DFT results

| crystal | symmetry | functional | result | experiment |
|---|---|---|---|---|
| KMg2O4Yb | P4/mmm | the Hubbard-I limit (on PBEsol, with multiplets scaled to measurement) | valence-band-to-4f charge-transfer energy 3.4 eV; Ln valence from DFT+Hubbard-I 3 | - |
| Se2TlY | R-3m | DFT-PBEsol | density 6.742 g/cc; mean NN distance 2.951 angstrom; unit cell dimension a 4.106 angstrom; unit cell dimension c 22.83 angstrom; avg. NN distance at the Se site (6 neighbors) 3.050 angstrom | a = 4.2, c = 23.26 Å (α-NaFeO2 type); Se2TlY (monoclinic): density 6.34 g/cm³ (X-ray) |